Calculated properties

- rutile TiO2, magnesium atom occupying a titanium lattice site adjacent to interstitial hydrogen: HSE06 (remark: sensitive to the host's soft mode; the host may rearrange around Mg_Ti–H_i(+2)) binding energy (positive if they attract) (Fermi level at the host's own trapped hole's level) 0.41 eV
- Ba3Y2O6 (Pbam): r²SCAN bulk over shear modulus 2.25, longitudinal sound speed 4.75 km/s, transverse sound speed 2.51 km/s, mean sound speed 2.81 km/s, Debye temperature 319 K, minimum lattice thermal conductivity 0.79 W/(m K)
- NbMoSn2 (Cmmm): r²SCAN density 7.96 g/cm³, energy above competing phases 102 meV/atom, cohesive energy 4.64 eV/atom, states at Fermi level 0.51 per eV per atom
- BiTh3Te2 (P4/mmm): r²SCAN+rVV10 shear modulus 55 GPa, Young's modulus 136 GPa
- Heusler Fe2TiSb: r²SCAN volume 13.9 Å³ per atom
- Na2TlBiBr6 (R3): r²SCAN shifted to the HSE06 gap + SOC refractive index at 589 nm (across c) 2.25, refractive index at 589 nm (along c) 2.24
- Cu4PtO5 (C2/m): r²SCAN+U+rVV10 (remark: the magnetic order is undecided) magnetic moment 0.20 μB per atom
- Mn3Cr(PO4)6 (R3): r²SCAN+U electron density of states mass 6.6 m_e, effective density of conduction states at 300 K 4.3e+20 per cm³, distance to the next conduction band of its spin 0.00 eV, distance to the conduction bottom of the other spin 1.10 eV, hole mass 9.8 m_e, hole density of states mass 11 m_e
- Sb2S3 (C2/m), Sb on S's site, site 4i at 0.43 0 0.15, in the growth that favours it most: r²SCAN+rVV10 with HSE06 band edges formation energy with Fermi level at valence band top (charge +1) -0.62 eV, formation energy with Fermi level at valence band top (charge 0) 0.80 eV, formation energy with Fermi level at valence band top (charge -1) 1.91 eV
- Ta4GeB3 (P63/mmc): r²SCAN colour CIELAB (L*) 74, colour CIELAB (a*) 1, colour CIELAB (b*) -1, colour CIELAB (C*) 1
- BiSb7Te12 (C2/m), V on Sb's site, site 8j at 0.1 0.25 0.81, in the growth that favours it most: r²SCAN+rVV10 with HSE06 band edges (remark: further charges may be stable) formation energy with Fermi level at valence band top (charge -1) 0.47 eV
- ZrVAg (P4/nmm), at 5 GPa: HSE06 calculated band gap 0.00 eV
- tetragonal MgF2: PBE+D3 isotropic shear modulus 50.5 GPa, isotropic Young's modulus 129 GPa, isotropic Poisson's ratio 0.278, elastic constant C11 132 GPa, elastic constant C12 87.5 GPa, elastic constant C13 60.6 GPa; vs experimental value: shear modulus = 54.6 GPa (rutile, single crystal, 293 K, Hill average from single-crystal constants, ultrasonic pulse), Young's modulus = 136 GPa (surface modulus of uncoated optical substrate), Poisson's ratio = 0.28 (298 K), C11 = 140.8 GPa (single crystal, 300 K), C12 = 90.03 GPa (single crystal, 300 K), C13 = 64.17 GPa (single crystal, 300 K)
- AlB2-type ZrB2 (P6/mmm), -1% uniaxial strain along [0001]: GGA-PBEsol calculated band gap 0.00 eV
- C4H10ClF2N (P21/c): r²SCAN+rVV10 energy above hull 156 meV/atom, cohesive energy 3.97 eV/atom, density 1.56 g/cm³
- Sc3RuAl3Sn2 (P-62m): PBEsol+DMFT calculated band gap 0.00 eV